Computed values

We ran r2SCAN meta-GGA on Ca3Sc2NpN6 (C2/m) and found that its E above hull is 3 meV per atom, its crystal binding energy relative to isolated atoms is 5.62 eV/atom, its density is 5.50 g/cc and its formation energy with SOC is -1.692 eV/atom. When TaNb₂Sn (P4₂/mmc, no. 131) is calculated with r2SCAN meta-GGA, the plasma frequency is 3.46 eV, the r.m.s. Fermi speed is 2.78 ×10⁵ m/s, the bulk resistivity × electron mean free path is 12.5 ×10⁻¹⁶ Ω m², the ωp,min is 3.42 eV, the maximum plasma frequency is 3.55 eV and the resistivity–mean free path product along the best axis is 11.8 ×10⁻¹⁶ Ω m². We ran r2SCAN+U on Cu2NiGeO4 (P2/m) and found that its root-mean-square displacement of Cu along one axis at 0 K is 0.047 angstrom, its root-mean-square displacement of Ni along one axis at 0 K is 0.037 angstrom, its root-mean-square displacement of Ge along one axis at 0 K is 0.033 angstrom and its root-mean-square displacement of O along one axis at 0 K is 0.050 angstrom. We ran r2SCAN+rVV10 on orthorhombic CoAsS(100) on hexagonal WSe₂(0001), coincidence cell 2 and found that its work of separation is 0.367 J m-2, its shortest nearest-neighbour distance across the interface is 3.33 angstrom and its interface dipole is 0.137 eV. In the lab, MgGeO3 (Pbca) shows an optical gap of 5.68 eV (polycrystal, 295 K, diffuse reflectance). When clinoenstatite-type magnesium metagermanate is calculated with MS-B86bl, the calculated largest gap near EF is 3.092 eV and the calculated E_LUMO − E_HOMO is 3.092 eV. When Sc₂SnC (R3̄m, no. 166) is calculated with r2SCAN meta-GGA, the atomic volume is 18 Å^3/atom. When KZn₄(BO₃)₃ (P2/c, no. 13) is calculated with r2SCAN meta-GGA, the B a-axis RMS displacement at 298 K is 0.110 angstrom, the root-mean-square displacement of boron atoms along b at 298 K is 0.094 angstrom, the root-mean-square displacement of boron along the c axis at 298 K is 0.108 angstrom, the O a-axis RMS displacement at 298 K is 0.143 angstrom, the root-mean-square displacement of oxygen atoms along b at 298 K is 0.111 angstrom and the root-mean-square displacement of oxygen along the c axis at 298 K is 0.130 angstrom. We ran PBEsol+DMFT on LiNbIrTl (F4̄3m, no. 216) and found that its largest persistent d-electron local moment in the paramagnet is 0.049 μ_B and its largest instantaneous d-shell magnetic moment is 1.731 μ_B. Experiment gives Nb3O7F (Cmmm) a band gap of 3.39 eV (powder, UV-Vis diffuse reflectance). When Nb₃O₇F (Cmmm, no. 65) is calculated with HSE06 hybrid DFT, the calculated minimum direct band gap is 3.70 eV and the calculated E_gap with SO coupling is 2.97 eV. When a Ta substitutional on Ti (Ta(Ti)) (next to 8 Ir and 4 Ti) in Ti₅MnIr₆ (P2/m, no. 10) (substituted fraction x = 1/10) is calculated with r2SCAN+rVV10 (remark: not the ground state; doubtful: it includes the strain energy of another functional's geometry), the ΔE_sub is 0.8 eV. When P3121 Te(10-10) on R-3m Al4C3(0001) is calculated with r2SCAN+rVV10, the work of separation is 0.42 J m-2, the shortest nearest-neighbour distance across the interface is 2.89 angstrom and the interface dipole is 0.16 eV.